C12H8CoN2O6 [C2/c, #15] by r²SCAN+rVV10 => bulk modulus 25 GPa
Ba2SrCu3O6 [P4/mmm, #123] by r²SCAN+U => field gradient Vzz (Ba) 5.72 ×10²¹ V/m², field gradient's asymmetry (Ba) 0.00, quadrupole coupling size (Ba) 32.6 MHz, highest NQR line (Ba) 16.3 MHz, field gradient Vzz (Sr) -7.26 ×10²¹ V/m², field gradient's asymmetry (Sr) 0.00
Rb2MoAs2O9 [P-1] by r2SCAN => elastic constant (C24) -0.5 GPa, elastic constant (C25) 4.8 GPa, elastic constant (C26) 7.6 GPa, elastic constant (C34) 1.9 GPa, elastic constant (C35) 10.5 GPa, elastic constant (C36) -1.5 GPa
K2NaPdF6 [I4/mmm, #139] by r2SCAN => formation energy -2.48 eV per atom
Ti2Se3 [P2_1/m, #11] by r2SCAN => bulk modulus 55 GPa
Ca3CuIn3Ge2 [P-62m, #189] by r2SCAN => field gradient Vzz (Ca) -0.92 ×10²¹ V/m², field gradient's asymmetry (Ca) 0.63, quadrupole coupling size (Ca) 0.910 MHz, highest NQR line (Ca) 0.187 MHz, field gradient Vzz (Cu) 0.75 ×10²¹ V/m², field gradient's asymmetry (Cu) 0.00
KAsSeO6(11-20) surface [P312, #149], film thickness 7.3 Å by MS-B86bl => surface electron affinity 4.20 eV
Hf5RuRh4 [P4/mmm] by r2SCAN => interband ε2 (0.5 eV) 60, interband ε2 (0.75 eV) 29, interband ε2 (1 eV) 13, interband ε2 (1.25 eV) 12, interband ε2 (1.5 eV) 13, interband ε2 (2 eV) 8.2
Co6PdGe4 [P3m1, #156] by PBEsol => volume 12.6 Å³ per atom
double perovskite NaCa2IO6, N dopant on an O site, 4e (0.18, 0.17, 0.45) by r²SCAN with HSE06 band edges => emission width at 300 K (hole capture at charge -1) 0.69 eV
Y2Sc5Ni2 [Cmce, #64] by r2SCAN => field gradient Vzz (Y) -6.32 ×10²¹ V/m², field gradient's asymmetry (Y) 0.10, field gradient Vzz (Ni) 4.71 ×10²¹ V/m², field gradient's asymmetry (Ni) 0.48, quadrupole coupling size (Ni) 18.4 MHz, highest NQR line (Ni) 9.58 MHz
ScRhAl2 [Cmcm, #63] by r2SCAN => width of hyperbolic range 0.00 eV, mean interband ε2 from 800 to 2500 nm 34
Sr2RuNbO6 [P4/mmm, #123] by r2SCAN => formation energy -2.65 eV per atom
HfMn3 [P3m1, #156] by r2SCAN => net magnetic moment 0.00 μB per atom
ZnGe0.75Si0.25P2 [I-42d, #122], configurationally random alloy by HSE06 => theoretical band gap 1.92 eV
B1 aluminium nitride, at T = 300 K by r2SCAN => frequency below which heat is carried (50%) 217 cm-1, frequency below which heat is carried (90%) 467 cm-1
AsSeBr [P6_3mc, #186] by PET-OMat-S+D3(BJ) (machine-learned potential) => lowest optical phonon at the zone centre (negative if imaginary) 19.72 cm⁻¹, mean lattice thermal conductivity at 300 K 2.784 W/(m K), lattice thermal conductivity across the c axis at 300 K 3.921 W/(m K), lattice thermal conductivity along the c axis at 300 K 0.510 W/(m K), mean lattice thermal conductivity at 300 K with a single isotope of each element 2.799 W/(m K)
ZnSiAsP [I212121] by r2SCAN => largest shear thickness coupling k2 0.1 %, largest clamped film e31f 0.12 C/m², largest harvesting figure 0.1 GPa
ZnGa2TiO6 [C2, #5] by r2SCAN => density 5.35 g/cm³, energy above competing phases 43 meV/atom, cohesive energy 5.25 eV/atom
BaCu2RhF8 [C2/m] by r²SCAN+U => resistivity times mean free path along worst axis 431 ×10⁻¹⁶ Ω m², spin polarisation of current -100 %
CH3GeNO [Pnma, #62] by rVV10 => hole mass (harmonic mean over directions) 2.688 m_e
Mn2FeCoHfZrSi4 [P2, #3] by HSE06 => theoretical band gap 0.00 eV
dirhodium trisulfide [R-3c, #167] by r2SCAN => volume 16.3 Å³ per atom [lab value: Rh2S3 (Pbcn): volume = 15.54 Å³/atom (diffraction)]
(As2)(S6)2(As4O6)2 [R-3m, #166], gap: HSE06, wavelength: 589, thickness: 500 by r²SCAN with independent particles and HSE06's gap, at 589 nm => refractive index at 589 nm, if that lies below the direct gap 2.19, birefringence at 589 nm, if that lies below the direct gap 0.009